Simulation summary

crystal & symmetry & case & expt. & functional & remark & result \\
\hline
gadolinium niobate (GdNbO$_4$) & #15 & - & band gap = 4.93 eV (monoclinic fergusonite, powder, UV-vis diffuse reflectance) & HSE06 & - & theoretical direct gap E$_g$^dir 5.38 eV \\
LaMg2InSn & Cmcm & - & - & r2SCAN & - & real part of the dielectric constant at a wavelength of 633 nm -9.2; imaginary permittivity ε″ at 633 nm 25 \\
Y$_2$As & #62 & - & - & r2SCAN+rVV10 & metallic, and in good metals electrons carry most of the heat & K/μ 1.59; longitudinal elastic wave velocity (v$_l$) 4.70 km s⁻¹; transverse sound velocity 2.75 km s⁻¹; average elastic wave velocity v$_m$ 3.05 km s⁻¹; Θ$_D$ 307 K; minimum lattice thermal conductivity 0.65 W/(m·K) \\
Sc3CoIn & P63/mmc & - & - & r2SCAN & - & V/N 21.0 A^3/atom \\
ordered Mg$_{0.5}$Zn$_{0.5}$Te & #156 & - & - & r2SCAN+SOC & - & carrier concentration n = p in the undoped material at 900 K 1e+15 cm⁻³ \\
Nb$_3$NiRu$_2$ & #65 & - & - & r2SCAN & - & avg. Bader vol. (Nb) 13.7 Å^3; avg. Bader vol. (Ni) 14.0 Å^3; avg. Bader vol. (Ru) 18.3 Å^3 \\
LiVHP$_2$O$_7$ & #2 & - & - & r2SCAN+U & - & mean atomic spin moment of vanadium including its induced spin density 3 Bohr magnetons \\
C$_{20}$H$_{16}$N$_4$O$_{16}$Yb$_2$ & #2 & - & - & r2SCAN+rVV10 & - & first-neighbor distance r(H–O) 0.99 Å; first-neighbor distance r(N–H) 1.02 Å; first-neighbor distance r(H–C) 1.08 Å; first-neighbor distance r(C–O) 1.24 Å; first-neighbor distance r(N–C) 1.32 Å; shortest C–C distance 1.39 Å \\
Zr$_2$FeCo$_5$B$_2$ & #127 & - & - & r2SCAN & - & maximum atomic magnetic moment μ$_{max}$ 3.14 Bohr magnetons; magnetic polarization J 0.72 T; modulus of the electron spin polarization P(E$_F$) 71 %; energetic preference for ferromagnetism over the lowest-lying alternative ordering 26 meV per magnetic atom \\
BaGe$_6$N$_8$ & #44 & - & - & r2SCAN & - & barrier height for polarisation switching, upper bound 362 meV atom⁻¹; upper bound on the ideal switching field 66.2 MV/cm; excess energy of the non-polar reference phase over the polar crystal 362 meV atom⁻¹ \\
ordered InGaS$_{2.5}$Se$_{0.5}$ & #5 & -1.5% [100] uniaxial strain & - & HSE06 & - & V/N 20.6 A^3/atom \\
SrPaBr$_6$ & #15 & - & - & r2SCAN+rVV10 & - & first-neighbor distance r(Pa–Br) 2.80 Å; first-neighbor distance r(Sr–Br) 3.03 Å \\
Sc$_2$OBr$_3$ & #12 & - & - & HSE06 & - & theoretical direct gap E$_g$^dir 1.32 eV; theoretical band gap including spin-orbit coupling 1.05 eV \\
Pd$_6$Au$_5$Bi & #71 & - & - & r2SCAN & - & DOS at the Fermi level (SOC included) 0.31 per eV per atom \\
Rb$_6$HgO$_2$ & #162 & - & - & r2SCAN+rVV10 & - & real part of the dielectric constant at a wavelength of 633 nm 0.78; imaginary permittivity ε″ at 633 nm 2.2 \\
ordered In$_{0.25}$Ga$_{0.75}$Se$_{0.75}$S$_{0.25}$ & - & two-dimensional (2D) nanosheet & - & PBEsol & - & ionization energy 5.98 eV \\